## orthorhombic dibarium silicate in Pnma, #62, hole-type charge carriers
r²SCAN + spin-orbit coupling results
Seebeck coefficient (1e+18 cm⁻³ doping, 300 K): 760 uV/K
Seebeck coefficient (1e+19 cm⁻³ doping, 300 K): 562 uV/K
Seebeck coefficient (1e+20 cm⁻³ doping, 300 K): 363 uV/K
Seebeck coefficient (1e+21 cm⁻³ doping, 300 K): 165 uV/K

## ZnHo₂S₄ in Pnma, #62, at 300 K
r2SCAN meta-GGA results
frequency at which the normalised accumulated lattice thermal conductivity reaches 50%: 31 1/cm
frequency at which the normalised accumulated lattice thermal conductivity reaches 90%: 73 1/cm

## Al₆InP₄As₃ in R3m, #160, P-site Si (Si_P) (site 3 of 4), 1 in 12
SOGGA results
calculated widest band gap in the vicinity of the Fermi level: 0.936 eV
calculated energy of the lowest unoccupied state relative to the highest occupied state: 0.000 eV

## MoSe₂(0001) (P6₃/mmc) grown on AlF₃(10-11) (R-3c)
r²SCAN+rVV10 with HSE06 band edges results
valence band discontinuity ΔEv (positive if higher in the film): 8.42 eV
conduction band discontinuity ΔEc (positive if higher in the film): -0.92 eV

## ReNa₂K₃O₆ in C2/m, #12
r2SCAN meta-GGA results
abs(CQ) for Re: 85.5 MHz
highest-frequency Re NQR line: 25.6 MHz

## NaCrTiS4 in Cm, at 2.5 GPa
DFT-LDA results
total magnetic moment per atom: 0.43 μB per atom

## Ru4Pt3 in I4/mmm
r2SCAN meta-GGA results
dNN(Ru–Ru): 2.59 Å
dNN(Pt–Pt): 2.71 Å

## Ni2SiO4 in Pnma
r²SCAN+U results
rms displacement of O along the a axis at 298 K: 0.073 Å
r.m.s. amplitude of vibration of oxygen parallel to the b axis at 298 K: 0.072 Å
u_rms of O along c at 298 K: 0.067 Å

## Pr₅Si₂O₁₇Se₃F in P-1, #2, Pr vacancy (V_Pr), site 2i at 0.35 0.47 0.26
r²SCAN with HSE06 band edges results
remark: further charges may be stable
unpaired electron count excluding 4f shells at charge +3: 0.00
unpaired electron count excluding 4f shells at charge +1: 0.00
unpaired electron count excluding 4f shells at charge -1: 0.00
unpaired electron count excluding 4f shells at charge -2: 1
unpaired electron count excluding 4f shells at charge -3: 0.00

## CoPd in P4/mmm
r²SCAN + spin-orbit coupling results
orbital moment μL of Co for spins parallel to the c axis: 0.093 μB
Co orbital moment for magnetization along the a axis: 0.088 μB

## Pt2SnTe3 in P-3m1
r²SCAN+rVV10 results
real part of the dielectric function at 633 nm: -2.5
ε″(633 nm): 23

## chalcopyrite magnesium silicon nitride, at 5 GPa
r2SCAN meta-GGA results
softest optical mode frequency at q = 0 (negative if unstable): 311.9 1/cm
mean κ_lat (T = 300 K): 73.49 W m-1 K-1
lattice thermal conductivity perpendicular to the c axis at 300 K: 76.75 W m-1 K-1
c-axis component of the lattice thermal conductivity tensor at 300 K: 66.96 W m-1 K-1
Tr(κL)/3 at 300 K with zero isotopic mass variance: 78.81 W m-1 K-1
lab value: MgSiN2 (Pna21) at ambient pressure: thermal conductivity = 23 W/(m K) (polycrystal, 300 K), thermal conductivity = 21.9 W/(m K) (ceramic)

## ZnBeS2 in Cm, electrons
r²SCAN + spin-orbit coupling results
Seebeck coefficient (1e+18 cm⁻³ doping, 600 K): -574 uV/K
Seebeck coefficient (1e+19 cm⁻³ doping, 600 K): -377 uV/K
Seebeck coefficient (1e+20 cm⁻³ doping, 600 K): -194 uV/K
Seebeck coefficient (1e+21 cm⁻³ doping, 600 K): -61 uV/K

## SnInCu₁₀ in C2/m, #12
GGA-PBEsol results
softest optical mode frequency at q = 0 (negative if unstable): 49.01 1/cm

## CuPdNb in I4mm, #107
r2SCAN meta-GGA results
unscreened Drude plasma energy: 5.95 eV
smallest eigenvalue of the unscreened plasma frequency tensor: 5.18 eV
lowest bulk plasmon energy: 12.19 eV
negative of the ratio of the real to the imaginary part of the permittivity at 633 nm: 0.63
solar absorptance of an opaque sample: 32 %
T_vis of a 10 nm film: 24 %

## Al₆Fe₄MnCd₄S₂₀ in I-42m, #121
r2SCAN meta-GGA results
remark: the magnetic order is undecided
total magnetic moment per atom: 0.14 μB per atom

## AlSrSiN₃ in P2₁, #4
r2SCAN meta-GGA results
remark: signs depend on the cell's orientation
NLO coefficient d22: -4.56 pm/V
NLO coefficient d16: 1.99 pm/V
NLO coefficient d23: 1.46 pm/V
NLO coefficient d14: 0.09 pm/V

## AgRh₂La₂ in P2/m, #10, +2.4% biaxial strain in the (001) plane
HSE06 hybrid DFT results
calculated VBM–CBM gap: 0.00 eV

## CaRh2GaSi in I4mm
r2SCAN meta-GGA results
3p orbital population per Si atom (occupied states): 2.9
occupied Si 3p band centre relative to EF: -3.61 eV

## FeH₂Br₅ in P2₁/m, #11
r²SCAN+U+rVV10 results
hole effective mass at 17 degrees from the crystallographic a direction: 1.4 m_0
effective hole mass parallel to b: 5.5 m_0
effective hole mass along a direction tilted 17° from the normal to the a–b plane: 7.0 m_0

## non-crystalline Ge₃₇In₁₃Se₅₀
r²SCAN with HSE06's shift results
remark: a learned potential made the glass
real part of the refractive index at 1550 nm: 3.883

## α-trisilicon tetranitride, N on the Si site (N_Si), site 6c at 0.08 0.51 0
r²SCAN with HSE06 band edges results
remark: further charges may be stable
E(1+/0) - E_VBM: 1.22 eV
E_CBM - E(1+/0): 4.92 eV
E(0/1-) - E_VBM: 3.17 eV
E_CBM - E(0/1-): 2.97 eV
E(1-/2-) - E_VBM: 3.56 eV
E_CBM - E(1-/2-): 2.57 eV

## (100)-oriented Zr₈ON₂ surface in C2/m, #12, terminated by a half layer of O, with Zr₃N beneath
r2SCAN meta-GGA results
work function φ: 3.71 eV

## Y₃TaO₇(110) (C222₁) with a Ti(0001) (P6₃/mmc) overlayer, fit 2
r²SCAN+rVV10 results
smallest cross-interface atomic separation: 2.03 Å
interface dipole (ID): 2.59 eV

## 1L-BiOBr contacted by Ru(10-10)
r²SCAN+rVV10 results
ideal work of separation (unrelaxed): 0.746 J/m²
equilibrium interlayer distance deq: 2.488 Å
contact work function: 4.848 eV
vacuum level with the sheet relative to that without it: -0.461 eV

## V₃Zr₂Si₄ in P2₁/c, #14
r2SCAN meta-GGA results
elastic tensor component C11: 318 GPa
elastic tensor component C12: 120 GPa
elastic tensor component C13: 85.3 GPa
elastic tensor component C22: 322 GPa
elastic tensor component C23: 82.0 GPa
elastic tensor component C33: 372 GPa

## Sc2SbO2 in I4/mmm
r2SCAN meta-GGA results
density of states at the Fermi energy including spin-orbit interaction: 0.11 per eV per atom

## C₃₀H₂₄CuN₆O₁₀S₂ in P-1, #2
r²SCAN+rVV10 results
spontaneous magnetization: 0.016 T

## SrGa₂O₄ (strontium gallate) in Ama2, #40
HSE06 hybrid DFT results
heat of formation: -2.30 eV per atom

## Ba₂Li₂SbAs in P-6m2, #187
r2SCAN meta-GGA results
heat of formation: -1.16 eV per atom

## GaCoFeNb in F-43m, #216
r2SCAN meta-GGA results
largest atom-resolved magnetic moment: 1.75 μB
spontaneous magnetization: 0.00 T
abs(P(EF)): 0.00 %
energetic preference for ferromagnetism over the lowest-lying alternative ordering: -132 meV per magnetic atom

## Y4BiTe3 in R-3m
r²SCAN+D4 results
volume per atom: 29.6 Å³ per atom